Simulation summary

[r2SCAN+rVV10] cubic Ce₃Pt₃Bi₄ [#220], at 300 K: cubic forces at classical thermal displacements percent of harmonic = 23, four phonon percent of heat carrying phonons scattering = 5, tunnelling percent of conductivity = 12
[HSE06] cubic YSc₃O₆ [#206], inner-shell 3d5/2 electrons of Y atoms: binding energy from the valence band top = 152.69 eV
[r²SCAN] orthorhombic Ti₄GaC₂ [#63], (021) slab, terminated by Ga over Ti and Ti: work function = 3.85 eV
[r²SCAN] hexagonal CrSi₂: volume = 11.6 Å³ per atom [experimental value: volume = 12.02 Å³/atom (diffraction)]
[r2SCAN+rVV10] orthorhombic CdAsP [#33]: shear modulus = 26 GPa, Young's modulus = 67 GPa
[r²SCAN] tetragonal Ba₂Zn₄InGe₃ [#115]: field gradient Vzz (Ba) = 4.72 ×10²¹ V/m², field gradient's asymmetry (Ba) = 0.58, quadrupole coupling size (Ba) = 26.9 MHz, highest NQR line (Ba) = 14.2 MHz, field gradient Vzz (In) = -17.7 ×10²¹ V/m², field gradient's asymmetry (In) = 0.00
[r²SCAN] triclinic Ba₃Nb₂O₂(PO₄)₄ [#2]: electron density of states mass = 14 m_e, effective density of conduction states at 300 K = 1.4e+21 per cm³, distance to the next conduction band = 0.00 eV, hole mass = 3.9 m_e, hole density of states mass = 3.8 m_e, effective density of valence states at 300 K = 1.9e+20 per cm³
[r²SCAN] monoclinic Sr₂LaNbO₆ [#14]: electrons per atom (filled shells, La 5d) = 1.2, band centre from the valence band top (filled shells, La 5d) = -2.13 eV, electrons per atom (filled shells, La 4f) = 0.3, band centre from the valence band top (filled shells, La 4f) = -1.09 eV, electrons per atom (filled shells, Nb 4d) = 2.5, band centre from the valence band top (filled shells, Nb 4d) = -3.07 eV
[r²SCAN] monoclinic BaLa₂F₈ [#12]: rms displacement along one axis at 298 K (Ba) = 0.108 Å, rms displacement along one axis at 298 K (La) = 0.088 Å, rms displacement along one axis at 298 K (F) = 0.139 Å
[HISS] trigonal Mg₂Cd₄Se₅Te [#156]: volume = 28.8 Å³ per atom
[HSE06] tetragonal SrTiO₃, Sr vacancy migration, q=-2 (remark: In 80 sites r2SCAN's value is 4.21 eV, so it may not be converged with the cell's size; r2SCAN's value in the smaller cell, where this and the later corrections are taken, differs from the larger cell's by 0.23 eV; not checked against measurements): migration barrier (one hop, over the shortest distance, 3.90 Å) = 3.79 eV
[r2SCAN+U] KCrH2F6 [C2/c]: energy of formation = -2.51 eV per atom
[r²SCAN] orthorhombic La₃Fe₃Ga [#63]: energy of formation = 0.00 eV per atom
[r2SCAN+rVV10] InSe3 [P1]: electron mass within layers = 0.49 m_e, electron density of states mass = 1.0 m_e, effective density of conduction states at 300 K = 2.7e+19 per cm³, distance to the next conduction band = 0.60 eV, hole mass = 1.8 m_e, hole mass within layers = 1.4 m_e
[HSE06 with spin–orbit coupling] tetragonal Cd₃BeTe₄ [#121], free carriers (electrons): Seebeck coefficient at 900 K (doping 1e+18 per cm³) = -386 μV/K, Seebeck coefficient at 900 K (doping 1e+19 per cm³) = -201 μV/K, Seebeck coefficient at 900 K (doping 1e+20 per cm³) = -96 μV/K
[r2SCAN with HSE06 band edges] orthorhombic InAlN₂ [#33], Al interstitial (remark: further charges may be stable): unpaired electrons (charge +3) = 0.00, unpaired electrons (charge +2) = 1, unpaired electrons (charge +1) = 0.00